Computed values

formula, space group, theory, remark, result, experiment
C23H34O3, P1, r2SCAN+rVV10, -, gap slope with pressure -25.6 meV/GPa; calculated gap slope with log volume 0.32 eV; calculated least direct gap slope with log volume 0.08 eV; hydrostatic bulk modulus 12.4 GPa, -
Sr3AsN, Pnma, r2SCAN+rVV10, -, gap slope with pressure -39.1 meV/GPa; calculated gap slope with log volume 2.05 eV; calculated least direct gap slope with log volume 2.05 eV; hydrostatic bulk modulus 52.5 GPa, -
CsNdS₂, "R3̄m, rhombohedral", r2SCAN+rVV10, 4f levels left out, gap slope with pressure -40.2 meV/GPa; calculated gap slope with log volume 1.78 eV; calculated least direct gap slope with log volume 1.84 eV; hydrostatic bulk modulus 44.2 GPa, -
BaCuAsSe₃, "P2₁/m, monoclinic", r2SCAN+rVV10, -, gap slope with pressure 60.3 meV/GPa; calculated gap slope with log volume -2.83 eV; calculated least direct gap slope with log volume -3.28 eV; hydrostatic bulk modulus 46.9 GPa, -
Sr₂Pb₂DyCu₃O₈, "P4/mmm, tetragonal", r²SCAN, 4f levels left out; 4f moments left out, gap slope with pressure -1.6 meV/GPa; calculated gap slope with log volume 0.18 eV; log moment slope with log volume 0.28; hydrostatic bulk modulus 114 GPa, -
Cs2Zn(SO4)2·6H2O, P21/c, r²SCAN, -, gap slope with pressure 172 meV/GPa; calculated gap slope with log volume -4.64 eV; calculated least direct gap slope with log volume -4.69 eV; hydrostatic bulk modulus 27.0 GPa, -
Th(SO₄)(TeO₃), "P2₁/c, monoclinic", r2SCAN+rVV10, -, gap slope with pressure 11.0 meV/GPa; calculated gap slope with log volume -0.59 eV; calculated least direct gap slope with log volume -0.52 eV; hydrostatic bulk modulus 53.5 GPa, -
cuprite (cuprous oxide), -, r²SCAN, -, gap slope with pressure 18.3 meV/GPa; calculated gap slope with log volume -2.33 eV; calculated least direct gap slope with log volume -2.33 eV; hydrostatic bulk modulus 127 GPa, bulk modulus 114.4 GPa (cubic cuprite-type)
SnV₃O₉, "Cc, monoclinic", r2SCAN+U, -, gap slope with pressure -59.1 meV/GPa; calculated gap slope with log volume 2.26 eV; calculated least direct gap slope with log volume 1.93 eV; log moment slope with log volume -0.05; hydrostatic bulk modulus 38.3 GPa, -
C₁₂H₁₂Br₄O₂, "C2/c, monoclinic", r2SCAN+rVV10, -, gap slope with pressure -37.1 meV/GPa; calculated gap slope with log volume 0.45 eV; calculated least direct gap slope with log volume 0.36 eV; hydrostatic bulk modulus 12.2 GPa, -
Nd₂(XeF₂)₅(AsF₆)₆, "C2/m, monoclinic", r2SCAN+rVV10, 4f levels left out, gap slope with pressure -105 meV/GPa; calculated gap slope with log volume 1.79 eV; calculated least direct gap slope with log volume 1.77 eV; hydrostatic bulk modulus 17.1 GPa, -
Ag2InAsTe4, I-4, r2SCAN+rVV10, -, gap slope with pressure 5.2 meV/GPa; calculated gap slope with log volume -0.23 eV; calculated least direct gap slope with log volume 2.07 eV; hydrostatic bulk modulus 44.0 GPa, -
CaCoOS, "P6₃mc, hexagonal", r²SCAN, -, gap slope with pressure -26.5 meV/GPa; calculated gap slope with log volume 2.04 eV; calculated least direct gap slope with log volume 1.84 eV; log moment slope with log volume 0.24; hydrostatic bulk modulus 77.1 GPa, -
Ti₃Pt₄Sb₄, "I4̄2m, tetragonal", r²SCAN, -, gap slope with pressure 4.6 meV/GPa; calculated gap slope with log volume -0.61 eV; calculated least direct gap slope with log volume -0.58 eV; hydrostatic bulk modulus 134 GPa, -
CrPSeS3, C2/m, r2SCAN+rVV10, -, gap slope with pressure -16.2 meV/GPa; calculated gap slope with log volume 0.40 eV; calculated least direct gap slope with log volume 0.35 eV; log moment slope with log volume 0.13; hydrostatic bulk modulus 24.4 GPa, -
Ag₂Mg₂SeO₆, "C2/m, monoclinic", r²SCAN, -, gap slope with pressure 27.2 meV/GPa; calculated gap slope with log volume -2.05 eV; calculated least direct gap slope with log volume -1.40 eV; hydrostatic bulk modulus 75.5 GPa, -